Tl2SI6 (Fm-3m) by r2SCAN+rVV10 -> formation energy -0.2 eV per atom
monoclinic gallium sesquisulfide by r2SCAN -> average phonon frequency of the Ga atoms 180 cm⁻¹, average phonon frequency of the S atoms 262 cm⁻¹
KAgSe (P4/nmm), (100) surface, 4.4 Å film by PBEsol+D3(BJ) (remark: doubtful: it includes the strain energy of another functional's geometry) -> surface formation energy 0.7 J/m2
CaCrF4 (I4/mcm) by r2SCAN+U -> Cr–F nearest-neighbor distance 1.98 Å, Ca–F nearest-neighbor distance 2.35 Å
CsTe4 (P21/c), (001) surface by HSE06, as a correction to r2SCAN+rVV10 (remark: about 0.4 eV less on a face of like energy) -> surface ionization potential from the HSE06 hybrid functional 3.91 eV, electron affinity χ of the lowest-energy surface calculated with HSE06 3.02 eV
Ge(110)–WSi2 interface by r2SCAN -> interface energy per unit area 1.81 J/m2
C15 YRh2 by r2SCAN -> Tc assuming an effective Coulomb repulsion μ* of 0.10 0.00 K, Tc assuming an effective Coulomb repulsion μ* of 0.16 0.00 K
CaMgAuIn (C2/m) by r2SCAN -> average QTAIM charge of Ca 1.37 e, average QTAIM charge of Mg 1.08 e, average QTAIM charge of Au -2.25 e, average QTAIM charge of In -0.20 e
C17H11Cl3N2O3 (P-1) by r2SCAN+rVV10 -> N 2p PDOS per atom integrated over occupied states 3.3, mean energy of the filled nitrogen 2p states measured from the valence band edge -4.85 eV, Cl 3p PDOS per atom integrated over occupied states 5.1, mean energy of the filled chlorine 3p states measured from the valence band edge -3.14 eV
Y2CuZn3Al4 (P-4m2) by r2SCAN -> rigidity modulus 47.1 GPa, Young's modulus (Y) 120 GPa, negative ratio of transverse to axial strain 0.27, crystal density 5.04 g cm⁻³, hydrostatic bulk modulus 88.8 GPa, universal anisotropy factor AU 0.17
Al impurity in Cu at T = 550 K by r2SCAN -> ΔG_seg at grain boundaries -0.135 eV, E_seg,min -0.232 eV, solute misfit volume 2.64 Å³
NiAuZn2 (I4/mmm) by r2SCAN -> formation energy -0.2 eV per atom
FeCoRh2 (I-4m2) by r2SCAN -> mean Bader atomic volume of iron 10.4 Å³, mean Bader atomic volume of cobalt 10.9 Å³, mean Bader atomic volume of rhodium 15.4 Å³
Sc4Ru7Ge6 (Im-3m) by r2SCAN (remark: metallic, and in good metals electrons carry most of the heat) -> electronic thermal conductivity from the Wiedemann–Franz law at 300 K 7.7 W/mK, K/μ 2.08, longitudinal wave speed cL 5.90 km s⁻¹, transverse wave speed cT 3.20 km s⁻¹, mean sound velocity vm 3.57 km s⁻¹, Debye characteristic temperature 424 K, κph,min 1.1 W/mK
chromium(V) fluoride (Pbcm) by r2SCAN+U+rVV10 (remark: without LO-TO splitting) -> highest optical phonon frequency at Γ 837 cm⁻¹
Mn2Ge3O8 (C2/m) by r2SCAN+U -> theoretical Eg^dir 2.29 eV
In5Al2N3As4 (R3m) by r2SCAN -> formation energy -0.2 eV per atom
Li4WO5 (P-1), free carriers (electrons) by HSE06 with spin–orbit coupling -> S at carrier concentration 1e+18 cm⁻³ and T = 900 K -815 μV K⁻¹, S at carrier concentration 1e+19 cm⁻³ and T = 900 K -616 μV K⁻¹, S at carrier concentration 1e+20 cm⁻³ and T = 900 K -418 μV K⁻¹, S at carrier concentration 1e+21 cm⁻³ and T = 900 K -218 μV K⁻¹
Sc3RuC4 (Immm) by r2SCAN -> average volume per atom 12 Å³/atom; vs experimental value: volume 11.51 Å³/atom (293 K, diffraction)
Mg3Sn2O7 (Cmc21) by r2SCAN -> main component Vzz of the EFG tensor at Sn 4.08 ×10²¹ V/m², electric field gradient asymmetry η at the tin nucleus 0.86
W3Ni4Pt2 (Immm) by r2SCAN -> bulk elastic modulus 288 GPa
Cs2BeTiO4 (F-43m) by r2SCAN -> theoretical Eg^dir 5.04 eV
Ba2PtZn3Ga4 (P-4m2) by r2SCAN+SOC -> DOS near EF (about ±0.4 eV) 0.458 states/eV per atom
Cu2PdSiTe4 (I-42m) by r2SCAN+rVV10 -> Fermi-level density of states 0.53 per eV per atom
K2NaVOF5 (I4mm) by r2SCAN+U -> average volume per atom 14 Å³/atom
gallium(III) antimonide, Si substituting for Sb by HSE06 -> net spin magnetic moment ms at defect charge -1 0 μB
Ca2GaAl (P4/mmm) by r2SCAN -> Ca–Ga nearest-neighbor distance 3.16 Å, Ca–Al nearest-neighbor distance 3.22 Å
Ag2GaAlO4 (I-4) by r2SCAN -> abs(CQ) for Al 0.041 MHz, highest Al NQR frequency 0.012 MHz, main component Vzz of the EFG tensor at O 4.24 ×10²¹ V/m², electric field gradient asymmetry η at the oxygen nucleus 0.57, abs(CQ) for O 2.62 MHz, highest O NQR frequency 0.745 MHz
In2Ga4Te5Se, ultrathin sheet by r2SCAN+D4 (remark: doubtful) -> ionisation energy 5.3 eV
Ni21SnB20 (Pm-3m) by r2SCAN -> N(EF) with SOC 0.50 per eV per atom
MgScIrPt (P4mm) by PBEsol -> formation energy -0.9 eV per atom
NaMnVO4 (Cmcm) by r2SCAN+U shifted to the HSE06 gap -> photon energy hν at the 1 per micron onset of direct absorption 3.82 eV, theoretical excess of the optical onset over the energy gap 0.03 eV, photon energy hν at the 10 per micron onset of direct absorption 3.85 eV, α at 589 nm (direct transitions only) 0.00 per μm, theoretical maximum power conversion efficiency of a 0.5 μm thick solar cell from direct absorption 0.2 %